Calculated properties

r2SCAN run on K5TaO4Cl2 (space group Amm2, no. 38) finished: me*[010] = 0.56 mₑ, electron effective mass along [100] = 0.57 mₑ, me* along c = 0.57 mₑ
r2SCAN run on Cu2ZnGeTe4 (space group I-4, no. 82), -0.5% biaxial strain in the (110) plane finished: lowest optical phonon frequency at Γ (imaginary shown as negative) = 55.90 cm⁻¹
r2SCAN with HSE06 band edges run on largely disordered TiZr/amorphous Al2O3, interfacial oxygen 4.5 nm⁻² (remark: a learned potential made the glass; doubtful) finished: p-SBH = 4.804 eV
r2SCAN+rVV10 run on F-43m NdPdBi(110) on F-43m ZnSe(110) finished: work of separation (WoS) = 0.757 J m⁻², shortest film–substrate distance = 2.66 Å, dipole potential step across the interface = -0.986 eV
r2SCAN run on YIrIn5 (space group P4/mmm) finished: bare plasma frequency ωpl = 4.69 eV, root-mean-square Fermi velocity = 7.79 ×10⁵ m/s, ρ·λ = 19.1 ×10⁻¹⁶ Ω m², minimum plasma frequency = 3.80 eV, maximum plasma frequency = 5.07 eV, figure of merit ρλ along the optimal transport axis = 16.6 ×10⁻¹⁶ Ω m²
HSE06 run on KAlS3 (space group Cmc2_1, no. 36) finished: computed VBM–CBM gap = 1.10 eV
r2SCAN run on FeTeS (space group Pmn2_1, no. 31), at 600 K finished: median MFP of heat-carrying phonons = 29 nm, median velocity of the phonons responsible for heat conduction = 3.2 km s⁻¹, median phonon scattering time for heat-carrying modes = 8.7 ps
r2SCAN run on SrCo2As2 (space group I4/mmm, no. 139) finished: bulk modulus B = 75 GPa
r2SCAN+rVV10 and r2SCAN run on ZnBeTe2 (space group P-4m2) finished: electron polaron coupling constant α = 0.327, electron polaron binding energy Ep = 11 meV, polaronic electron mass = 0.31 mₑ, hole Fröhlich coupling constant = 0.373, Eb (hole polaron) = 13 meV, polaron mass for holes = 0.40 mₑ
HSE06 run on inverse spinel MgIn2O4 (space group P4_122, no. 91) finished: clamped-ion dielectric permittivity ε(∞) = 3.77, optical refractive index = 1.94, Δn = 0.003, R (below Eg) = 0.103, electronic polarizability = 10.0 Å³ per formula unit
r2SCAN run on Yb5CuSn3 (space group P6_3/mcm, no. 193) finished: tin 5s occupation number per atom = 1.2, DOS-weighted average of E − EF over occupied Sn 5s states = -7.06 eV, tin 5p occupation number per atom = 2.9, DOS-weighted average of E − EF over occupied Sn 5p states = -1.61 eV
r2SCAN+rVV10 run on Ca4NBr5 (space group C2/m, no. 12) finished: volume = 26.3 A^3/atom
PBEsol run on Pb5CdSeTe5 (space group P3m1, no. 156), -1.6% biaxial strain in the (0001) plane finished: effective mass of electrons = 0.16 mₑ
r2SCAN+rVV10 run on Fm-3m SrF2(111) on Fm-3m BaTe(100) finished: work of separation (WoS) = 0.416 J m⁻², shortest film–substrate distance = 2.64 Å, dipole potential step across the interface = -0.335 eV
r2SCAN+rVV10 run on FeSb2Se4 (space group C2/m, no. 12) finished: exfoliation energy = 25.2 meV/Å^2, energy per atom required to isolate a layer from the bulk = 92 meV atom⁻¹, ionisation energy of the monolayer = 4.50 eV
r2SCAN run on CsK3H4S4 (space group R3m, no. 160) finished: density ρ = 2.071 g cm⁻³, average nearest-neighbor distance ⟨dNN⟩ = 1.888 Å, cell parameter a = 10.29 Å, average nearest-neighbor distance around K (CN = 3) = 2.994 Å, average nearest-neighbor distance around Cs (CN = 3) = 2.966 Å
r2SCAN run on Sc4CuZnAl2 (space group R-3m, no. 166) finished: ħω_p (intraband, unscreened) = 3.25 eV, first (lowest) plasmon energy = 13.76 eV, localized surface plasmon resonance quality factor −ε1/ε2 at 633 nm = 0.04, solar absorptance αs (opaque) = 47 %, luminous transmittance of a 10 nm thick film = 26 %, hyperbolic window width = 0.00 eV
r2SCAN run on G-phase Ta6Fe16Si7 (space group Fm-3m) finished: density ρ = 10.05 g cm⁻³, decomposition energy ΔEd (compound minus competing phases) = 72 meV atom⁻¹, atomisation energy per atom = 5.63 eV atom⁻¹
r2SCAN run on FeCr2S4 (space group C2/m, no. 12) finished: iron site moment = -3.35 μB, chromium site moment = 2.66 μB [experimental value: FeCr2S4 (Fd-3m): ordered moment = 4.2 μB (for Fe, at 4.2 K, by neutron diffraction, on a powder), ordered moment = 2.9 μB (for Cr, at 4.2 K, by neutron diffraction, on a powder)]
HSE06 run on Y6Al2SiS14 (space group P3) finished: clamped-ion dielectric permittivity ε(∞) = 6.07, optical refractive index = 2.46, Δn = 0.023, R (below Eg) = 0.178, electronic polarizability = 72.4 Å³ per formula unit
r2SCAN run on (011)-oriented Fe2Pd surface (space group Immm, no. 71) finished: WF = 4.16 eV
r2SCAN+rVV10 with HSE06 band edges run on K2LiInAs2 (space group Cmce, no. 64), native As interstitial (As_i) finished: zero-phonon line for hole capture in charge state -1 = 0.83 eV, relaxation energy for hole capture in charge state -1 = 0.21 eV, ⟨ħω⟩ (h⁺ capture, initial q = -1) = 25 meV, lower limit of the Huang-Rhys parameter for hole capture at q = -1 = 8.3, classical barrier for nonradiative hole capture in charge state -1 = 0.45 eV, free-to-bound emission peak (radiative hole capture, initial q = -1) = 0.62 eV
r2SCAN+rVV10 run on Ag2HgGeTe2S2 (space group Fmm2, no. 42) finished: main component Vzz of the EFG tensor at Ag = 6.38 ×10²¹ V/m², electric field gradient asymmetry η at the silver nucleus = 0.46, main component Vzz of the EFG tensor at Ge = -1.38 ×10²¹ V/m², electric field gradient asymmetry η at the germanium nucleus = 0.93, highest nuclear quadrupole resonance frequency of germanium = 1.01 MHz
r2SCAN run on Mg14AgIn (space group P4/mmm, no. 123) finished: main component Vzz of the EFG tensor at Ag = 1.95 ×10²¹ V/m², electric field gradient asymmetry η at the silver nucleus = 0.00, main component Vzz of the EFG tensor at In = 2.78 ×10²¹ V/m², electric field gradient asymmetry η at the indium nucleus = 0.00, unsigned quadrupole coupling constant (QCC) of In = 52.0 MHz, highest nuclear quadrupole resonance frequency of indium = 8.66 MHz